With r2SCAN+U, we obtain for MgCr2O4 (Cmcm) (at 300 K) a lattice thermal conductivity κL of 12 W/m-K, a phonon thermal conductivity of the isotopically pure crystal of 12 W/m-K, a lattice thermal conductivity of a polycrystal with 100 nm grains of 7.7 W/m-K, a lattice thermal diffusivity of 3.7 mm²/s, a CV of 3.21 MJ/(m³ K) and an anharmonic linewidth/frequency (heat-capacity-weighted, %) of 2.3.

With r2SCAN-L, we obtain for RuAg2Cu3 (P3m1) (remark: doubtful) a highest spin moment of any atom of 0.840 μB.

Calculations on hexagonal SrLa2Zn3Ag3 (P-62m) with WC (remark: doubtful: it includes the strain energy of another functional's geometry) yield an E_form of -0.25 eV atom⁻¹.

With r2SCAN with HSE06 band edges, we obtain for Sb on Zn's site in ZnSb2O6 (P42/mnm) (in the growth that favours it most) (remark: further charges may be stable) an E_f(q = +3, EF = E_VBM) of -6.29 eV.

With r²SCAN, we obtain for orthorhombic Sc2MgGa3 (Fmmm) a Re(ε) at 633 nm of 3.4 and an imaginary dielectric function ε2(633 nm) of 22.

With r²SCAN, we obtain for alforsite (barium chlorophosphate) a bulk modulus divided by modulus of rigidity of 2.07, a longitudinal sound velocity of 4.81 km/s, a sound velocity vT (shear mode) of 2.60 km/s, a mean sound speed of 2.91 km/s, a θ_Debye of 338 K and an amorphous limit of the lattice thermal conductivity of 0.85 W/m-K.

Calculations on hole transport in orthorhombic Cu2CdSiTe2S2 (Fmm2) with r2SCAN + SOC (remark: The undoped crystal's own electrons and holes change the coefficient by 10 μV/K or more up to 10¹⁸ per cm³ at 600 K and up to 10¹⁹ at 900 K, and the second set's often at heavier doping and lower temperature too. Those values, of which some even have their sign reversed, hang on the gap, and on giving electrons and holes the same relaxation time. r2SCAN usually makes a gap too narrow. HSE06 gives these bands a gap of 1.14 eV) yield a thermopower S with 1e+18 carriers/cm³ at 300 K of 539 μV K⁻¹, a thermopower S with 1e+19 carriers/cm³ at 300 K of 346 μV K⁻¹, a thermopower S with 1e+20 carriers/cm³ at 300 K of 185 μV K⁻¹ and a thermopower S with 1e+21 carriers/cm³ at 300 K of 73 μV K⁻¹.

Calculations on the LaScO3/KTaxSb1−xO3 (x = 0.25) heterojunction (substrate: KSbO3(001)) with a dielectric-dependent hybrid + SOC yield a ΔEv (first layer relative to the second layer) of 0.777 eV, a computed Eg(first layer) of 6.208 eV and a computed Eg(second layer) of 3.186 eV.

With HSE06, we obtain for an interstitial fluorine atom adjacent to substitutional boron on the carbon site (F_i–B_C) in 4H-silicon carbide a trap level Et − Ev (2+/1+) of 0.36 eV, a trap depth Ec − Et (2+/1+) of 2.78 eV, a trap level Et − Ev (1+/0) of 0.52 eV, a trap depth Ec − Et (1+/0) of 2.62 eV, a trap level Et − Ev (0/2-) of 2.19 eV and a trap depth Ec − Et (0/2-) of 0.95 eV.

Calculations on Ca3Mn2O7 (Cmc21) with r2SCAN+U (remark: without scattering by spins) yield an a-axis lattice thermal conductivity κ_lat at 300 K (r2SCAN+U, phonon BTE) of 4.24 W/m-K, a κ_lat,b (300 K, BTE, r²SCAN+U) of 4.85 W/m-K, a c-axis lattice thermal conductivity at 300 K from the Boltzmann transport equation with r2SCAN+U of 5.04 W/m-K, a r2SCAN+U Boltzmann-transport lattice thermal conductivity κl along the highest-κ direction at 300 K of 5.04 W/m-K and an average lattice thermal conductivity of the isotopically pure crystal at 300 K (BTE, r2SCAN+U) of 4.72 W/m-K.

Calculations on orthorhombic Ag5SbS4 (Cmc21) with MS2 (remark: it relaxed far from the starting structure) yield an a-axis length of 7.760 Å, a unit-cell edge length b of 12.420 Å and a c of 8.424 Å. In experiments on it, a = 7.833, b = 12.458, c = 8.527 Å (diffraction, on the paper's own axes).

With HSE06, we obtain for monoclinic Na2CdGe2S6 (Cc) a computed electronic band gap of 3.43 eV.